Computed values

| formula | symmetry | system | experiment | theory | remark | result |
|---|---|---|---|---|---|---|
| titanium ruthenium telluride (Ti3RuTe6) | R-3, rhombohedral | - | - | DFT (r2SCAN) | - | calculated E_g (with SOC) 0.00 eV |
| ScPdZnGa intermetallic | F-43m, cubic | - | - | DFT (r2SCAN) | - | Sc 3d projected DOS at the Fermi level (states/eV per Sc atom) 0.74; Pd 4d projected DOS at the Fermi level (states/eV per Pd atom) 0.17; Zn 3d projected DOS at the Fermi level (states/eV per Zn atom) 0.013; Ga 4s projected DOS at the Fermi level (states/eV per Ga atom) 0.025; Ga 4p projected DOS at the Fermi level (states/eV per Ga atom) 0.30 |
| lanthanum cadmium telluride (La2CdTe4) | Fd-3m, cubic | - | - | r²SCAN+rVV10 | - | ρ 5.47 g/cm3; energy relative to competing phases 111 meV atom⁻¹; crystal binding energy relative to isolated atoms 4.19 eV per atom |
| BaMgO7Si2Sr | P2_1, monoclinic | lithium substituting for magnesium | - | r²SCAN with HSE06 band edges | further charges may be stable | (0/-1) charge transition level above the VBM 1.90 eV; (0/-1) charge transition level below the CBM 4.40 eV |
| rubidium thallium copper chloride (RbTl2CuCl5) | I422, tetragonal | - | - | r²SCAN+U+rVV10 | - | d_NN(Cu–Cl) 2.25 Å; d_NN(Tl–Cl) 3.11 Å; d_NN(Rb–Cl) 3.32 Å |
| barium magnesium bismuth fluoride (BaMgBiF) | P4/nmm, tetragonal | neodymium substituting for barium, at the defect's most favorable μ limit | - | r²SCAN+rVV10 with HSE06 band edges | - | formation energy in the +1 charge state with the Fermi level at the valence band maximum -0.32 eV; formation energy in the 0 charge state with the Fermi level at the valence band maximum 1.16 eV |
| C16H14N2O2S | P-1, triclinic | - | - | r²SCAN with spin–orbit coupling | - | spin-splitting energy ΔE (VB) 0.00 meV; α (VB spin splitting) 0.00 eV Å; spin-splitting energy ΔE (CB) 0.00 meV; conduction-band spin-splitting coefficient α 0.00 eV Å |
| Sc3Mg2Pt3 intermetallic | P6_3/mcm, hexagonal | - | - | DFT (r2SCAN) | - | DOS(E_F) 0.68 per eV per atom |
| Cu2Au5Ga intermetallic | I4/mmm, tetragonal | - | - | DFT (r2SCAN) | - | C11 175 GPa; C12 130 GPa; C13 139 GPa; C33 164 GPa; C44 41.0 GPa; C66 21.9 GPa |
| C2Ca11N10 | P4_2/mnm, tetragonal | 300 K | - | DFT (r2SCAN) | - | median phonon mean free path for heat conduction 3.5 nm; v_median of heat-carrying phonons 2.6 km s⁻¹ |
| Ta4Al23 intermetallic | P6_3/mmc, hexagonal | - | - | DFT (r2SCAN) | - | cell volume per atom 17.1 A^3/atom |
| magnesium niobium oxide (MgNb2O6) | Pbcn, orthorhombic | - | - | DFT (r2SCAN) | - | ∂P_a/∂T at constant strain at 300 K 2.9 MPa/K; b-axis thermal pressure coefficient at 300 K 2.5 MPa/K; temperature derivative of thermal pressure in the c direction at 300 K 2.9 MPa/K |
| V4RuIr5 | P4/mmm | - | - | DFT (r2SCAN) | - | cell volume per atom 13.7 A^3/atom |
| ZrTa2Ir9 intermetallic | P4/mmm, tetragonal | - | - | DFT (r2SCAN) | - | worst-axis resistivity scaling figure of merit ρ_0 × λ 14.9 ×10⁻¹⁶ Ω m² |
| CaNa2O12P4 | P4/nbm, tetragonal | electron transport | - | r²SCAN with spin–orbit coupling | - | maximum PF/τ at 300 K 3.0 ×10¹⁰ W/(m K² s); maximum PF/τ at 600 K 8.3 ×10¹⁰ W/(m K² s); maximum PF/τ at 900 K 16 ×10¹⁰ W/(m K² s) |
| Mn2O14P4Si | C2/c, monoclinic | - | - | r²SCAN+U | without LO-TO splitting | highest optical phonon frequency at Γ 1262 1/cm |
| La4AuSe3 | P2/c | - | - | r²SCAN+rVV10 | - | Fermi-level DOS including spin-orbit effects 0.72 per eV per atom |
| strontium rhodium vanadium oxide (SrRhV2O8) | P-3m1, trigonal | - | - | DFT (r2SCAN) | - | Weiss temperature 248 K |
| sodium scandium indium fluoride (NaScIn2F6) | R3m, rhombohedral | - | - | DFT (r2SCAN) | - | electron effective mass for density of states calculations 1.2 m0; N_C (300 K) 3.1e+19 per cm³; energy separation between the two lowest conduction bands 0.93 eV; hole mass 2.2 m0; m*_DOS,h 4.6 m0; hole effective density of states (Nv) at 300 K 2.5e+20 per cm³ |
| potassium sulfide (K2S3) | Cmc2_1, orthorhombic | - | - | r²SCAN with spin–orbit coupling | - | undoped a-axis Seebeck coefficient at 900 K -894 μV/K; Seebeck coefficient S_b of the undoped material at 900 K -212 μV/K; thermopower S (undoped, c direction, 900 K) -672 μV/K |
| Pb3S2Te | P-3m1 | - | - | DFT-PBEsol | - | cell volume per atom 28.1 A^3/atom |
| CdAg3 intermetallic | P6_3/mmc, hexagonal | ε_biax = -0.75% in the (0001) plane | - | MVS | - | average DOS within approximately ±0.2 eV of the Fermi level 0.236 states/eV per atom |
| YNi2B2 | C2/c | - | - | DFT (r2SCAN) | - | worst-axis resistivity scaling figure of merit ρ_0 × λ 25.5 ×10⁻¹⁶ Ω m² |
| sodium strontium lanthanum selenide (NaSr2LaSe4) | P2/m, monoclinic | ε_biax = -0.5% in the (001) plane | - | DFT (r2SCAN) | - | strain energy 0.353 meV atom⁻¹; average in-plane stress (tensile positive) -0.390 GPa |
| Rb5PtAs2 | P63/mmc | - | - | r²SCAN+rVV10 | - | C11 32.3 GPa; C12 15.7 GPa; C13 6.6 GPa; C33 43.2 GPa; C44 2.2 GPa |
| Pm-3m AuZn(100) on P63mc ZnO(10-10) | - | - | - | r²SCAN+rVV10 with HSE06 band edges | this method failed a lab check: a barrier's change between two metals on one substrate | Schottky barrier height for electrons 0.107 eV; Schottky barrier height for holes 2.41 eV |
| lanthanum gadolinium oxide (La5Gd3O12) | P1, triclinic | (010) slab, terminated by Gd over 2 O, from the bulk band edges | - | DFT (r2SCAN) | - | surface ionisation energy 4.40 eV |
| GeLi2O5V | P4/nmm, tetragonal | - | - | r²SCAN+U and HSE06 | - | static k value 14.8 |
| LaTaO4 | I41/amd | - | LaTaO4 (Cmc21): volume 13.72 Å³/atom (diffraction) | DFT (r2SCAN) | - | cell volume per atom 16.6 A^3/atom |
| CoNi | R-3m | - | CoNi (fcc, Fm-3m): shear modulus 69.6 GPa, Young's modulus 183.4 GPa (tensile test) | DFT (r2SCAN) | - | shear elastic modulus 100 GPa; modulus of elasticity 261 GPa |
| Al2CoHf2Ir2Mn | P-4m2, tetragonal | - | - | r²SCAN with spin–orbit coupling | - | Co orbital moment for magnetization along the a axis 0.047 μ_B |
| MgZnIn2 | R-3m | - | - | DFT (r2SCAN) | - | interband contribution to ε_2 at 3 eV 7.0; interband contribution to ε_2 at 5 eV 1.2 |